Computed values

Sn$_{2}$RhCa in Cmcm by r2SCAN => unscreened plasma frequency 4.2 eV, ⟨v_F²⟩^(1/2) 0.65 ×10⁶ m/s, electron–phonon coupling-weighted log-average phonon energy ħω_log 13 meV, coupling-weighted RMS phonon energy 15 meV, λ⟨ω²⟩ 64 meV², energy below which phonons contribute 50% of the EPC constant λ 13 meV
Ti$_{3}$B$_{4}$ in Immm by r2SCAN => unscreened plasma frequency 4.1 eV, ⟨v_F²⟩^(1/2) 0.46 ×10⁶ m/s, electron–phonon coupling-weighted log-average phonon energy ħω_log 45 meV, coupling-weighted RMS phonon energy 53 meV, λ⟨ω²⟩ 630 meV², energy below which phonons contribute 50% of the EPC constant λ 39 meV
ZnCuRhBa in R3m by r2SCAN => ħω_p,a 5.0 eV, ħω_p,c 2.8 eV
RhRu$_{3}$La$_{2}$Si$_{4}$ in P$\bar{4}$m2 by r2SCAN => ħω_p,a 3.2 eV, ħω_p,c 5.0 eV
Al$_{7}$Au$_{3}$Tm in R$\bar{3}$c by r2SCAN => unscreened plasma frequency 3.6 eV, ⟨v_F²⟩^(1/2) 0.69 ×10⁶ m/s, electron–phonon coupling-weighted log-average phonon energy ħω_log 18 meV, coupling-weighted RMS phonon energy 26 meV, λ⟨ω²⟩ 140 meV², energy below which phonons contribute 50% of the EPC constant λ 19 meV
Al$_{3}$Ru$_{4}$Zr in P4/mmm by r2SCAN => ħω_p,a 5.1 eV, ħω_p,c 5.0 eV
Zr5Al3C in P63/mcm by r2SCAN => unscreened plasma frequency 3.5 eV, ⟨v_F²⟩^(1/2) 0.36 ×10⁶ m/s, electron–phonon coupling-weighted log-average phonon energy ħω_log 7.4 meV, coupling-weighted RMS phonon energy 15 meV, λ⟨ω²⟩ 280 meV², energy below which phonons contribute 50% of the EPC constant λ 5.8 meV
Al$_{3}$Ir in P6$_{3}$/mmc by r2SCAN => unscreened plasma frequency 3.4 eV, ⟨v_F²⟩^(1/2) 0.54 ×10⁶ m/s, total DOS at the Fermi level (both spins) 0.23 per eV per atom, dimensionless electron–phonon coupling (EPC) strength λ 0.59, transport electron-phonon coupling constant 0.36, energy below which phonons contribute 50% of the transport coupling constant λ$_{tr}$ 14 meV
ZrPd2 in I4/mmm by r2SCAN => unscreened plasma frequency 4.5 eV, ⟨v_F²⟩^(1/2) 0.48 ×10⁶ m/s, total DOS at the Fermi level (both spins) 0.58 per eV per atom, dimensionless electron–phonon coupling (EPC) strength λ 0.30, transport electron-phonon coupling constant 0.28, energy below which phonons contribute 50% of the transport coupling constant λ$_{tr}$ 13 meV
TaTiC$_{2}$ in P4/mmm by r2SCAN => unscreened plasma frequency 6.4 eV, ⟨v_F²⟩^(1/2) 0.78 ×10⁶ m/s, total DOS at the Fermi level (both spins) 0.28 per eV per atom, dimensionless electron–phonon coupling (EPC) strength λ 0.52, transport electron-phonon coupling constant 0.67, energy below which phonons contribute 50% of the transport coupling constant λ$_{tr}$ 31 meV
SnPt$_{2}$Si$_{2}$ in P6$_{3}$/mmc by r2SCAN => ħω_p,a 6.7 eV, ħω_p,c 4.7 eV
Pd$_{2}$LaGe$_{2}$ in I4/mmm by r2SCAN => unscreened plasma frequency 5.2 eV, ⟨v_F²⟩^(1/2) 0.62 ×10⁶ m/s, total DOS at the Fermi level (both spins) 0.51 per eV per atom, dimensionless electron–phonon coupling (EPC) strength λ 0.67, transport electron-phonon coupling constant 0.70, energy below which phonons contribute 50% of the transport coupling constant λ$_{tr}$ 8.1 meV; vs measured: electron–phonon coupling constant 0.39 (polycrystal, by McMillan's formula, McMillan formula from Tc and calorimetric Debye temperature)